| Formula | Space group | System | Theory | Remark | Result | observed |
|---|---|---|---|---|---|---|
| MoW3Te6Se2 | P-6m2 | - | DFT-HSE06 | - | calculated least direct gap 0.63 eV; calculated band gap with spin-orbit coupling 0.29 eV; calculated least direct gap with spin-orbit coupling 0.29 eV | - |
| ThBa3Se7 | Imm2 | lattice parameters and atomic positions from r2SCAN+rVV10 | an optimally tuned hybrid with spin-orbit coupling | - | calculated least direct gap 2.33 eV | - |
| CaCeReH6 | F-43m | - | DFT-HSE06 | - | calculated least direct gap 2.91 eV; density 6.24 g/cm³; energy above competing phases -97 meV/atom | - |
| Ra3PbS4 | Pmmm | - | DFT-HSE06 | - | calculated least direct gap 2.73 eV; calculated band gap with spin-orbit coupling 2.21 eV; calculated least direct gap with spin-orbit coupling 2.25 eV | - |
| Mn3GeS7 | P1 | - | DFT-HSE06 | - | calculated least direct gap 1.22 eV | - |
| NpTl4Se4 | C2/m | - | DFT-HSE06 | - | calculated least direct gap 1.69 eV | - |
| Fr2O2 | Immm | - | DFT-HSE06 | - | calculated least direct gap 2.54 eV; calculated band gap with spin-orbit coupling 2.54 eV; calculated least direct gap with spin-orbit coupling 2.54 eV | - |
| Bi2GaKRb2 | Ibam | - | r2SCAN+rVV10 | - | calculated least direct gap 0.52 eV; calculated band gap with spin-orbit coupling 0.07 eV | - |
| KCs2AsCl6 | Fm-3m | - | DFT-HSE06 | - | calculated least direct gap 4.32 eV; calculated band gap with spin-orbit coupling 4.29 eV | - |
| ZrCrCa2O6 | P2_1/c | - | DFT-HSE06 | - | calculated least direct gap 2.54 eV | - |
| U3Ba4O10 | C2 | - | DFT-HSE06 | - | calculated least direct gap 1.71 eV | - |
| PtLaRbO3 | C2/m | - | DFT-HSE06 | - | calculated least direct gap 2.81 eV; calculated band gap with spin-orbit coupling 2.28 eV; calculated least direct gap with spin-orbit coupling 2.68 eV | - |
| Rb2Na3I5 | C2/m | - | DFT-HSE06 | - | calculated least direct gap 4.57 eV; calculated band gap with spin-orbit coupling 4.29 eV; calculated least direct gap with spin-orbit coupling 4.29 eV | - |
| Bi4ScPaSr2 | P2/m | - | DFT-HSE06 | - | calculated least direct gap 0.43 eV; calculated band gap with spin-orbit coupling 0.00 eV | - |
| C24H10Br2F8N4 | P-1 | - | DFT-HSE06 | - | calculated least direct gap 2.84 eV; calculated band gap with spin-orbit coupling 2.81 eV | - |
| IrSc2Ni3Ba6O18 | P3m1 | - | r2SCAN+U | - | calculated least direct gap 0.57 eV | - |
| MnBa2Te3 | Cmcm | - | DFT-HSE06 | - | calculated least direct gap 2.21 eV; calculated band gap with spin-orbit coupling 1.92 eV | - |
| C13H16AgBrN2 | P-1 | - | DFT-HSE06 | - | calculated least direct gap 4.49 eV; calculated band gap with spin-orbit coupling 4.43 eV | - |
| AlLaF6 | Fm-3m | - | DFT-HSE06 | - | calculated least direct gap 9.27 eV; calculated band gap with spin-orbit coupling 9.23 eV | - |
| SnCF8 | Pc | - | r2SCAN+rVV10 | - | calculated least direct gap 4.81 eV | - |
| C6H8KNO4 | C2/c | - | DFT-HSE06 | - | calculated least direct gap 4.14 eV; calculated band gap with spin-orbit coupling 4.12 eV | - |
| BaAu2GeS4 | C2221 | - | DFT-HSE06 | - | calculated least direct gap 2.00 eV; calculated band gap with spin-orbit coupling 1.66 eV; calculated least direct gap with spin-orbit coupling 1.92 eV | - |
| PaK3Ge2O8 | P-3m1 | - | DFT-HSE06 | - | calculated least direct gap 4.24 eV; calculated band gap with spin-orbit coupling 4.15 eV; calculated least direct gap with spin-orbit coupling 4.16 eV | - |
| Tl2YUSe4 | P2/m | - | r2SCAN+rVV10 | - | calculated least direct gap 0.37 eV | - |
| HgAsP | P41212 | - | DFT-HSE06 | - | calculated least direct gap 1.44 eV; density 6.71 g/cm³; energy above competing phases 28 meV/atom | - |
| UAuBaTe3 | Cmcm | - | DFT-HSE06 | - | calculated least direct gap 0.73 eV | - |
| Pd2RbH | Fd-3m | - | DFT-HSE06 | - | calculated least direct gap 1.61 eV; calculated band gap with spin-orbit coupling 1.17 eV | - |
| BaTiSiO5 | C2/c | - | DFT-HSE06 | - | calculated least direct gap 4.16 eV; calculated band gap with spin-orbit coupling 4.12 eV | - |
| HfK2Sb2O6 | P-3m1 | - | DFT-HSE06 | - | calculated least direct gap 4.58 eV; calculated band gap with spin-orbit coupling 3.96 eV; calculated least direct gap with spin-orbit coupling 4.47 eV | - |
| PmTl3Se3 | P2_1/m | - | DFT-HSE06 | 4f levels left out | calculated least direct gap 1.92 eV; calculated band gap with spin-orbit coupling 1.35 eV; calculated least direct gap with spin-orbit coupling 1.79 eV | - |
| PaBaTl2Se4 | P2/m | - | DFT-HSE06 | - | calculated least direct gap 1.84 eV | - |
| GdKS2 | R-3m | - | r2SCAN+rVV10 | - | calculated least direct gap 2.65 eV | GdKS2 (R-3m): band gap 3.76 eV (doped, band edge in photoluminescence excitation) |